Experimental results

[measured] NaLa6OsI12 (R-3, hexagonal axes, 60 atoms per cell, diffraction): unit cell volume = 2544 Å³, or 42.39 Å³ per atom
[measured] TbPd2P2 (ThCr2Si2-type tetragonal, I4/mmm, 10 atoms per cell, 300 K, powder XRD): unit cell volume = 162.5 Å³, or 16.25 Å³ per atom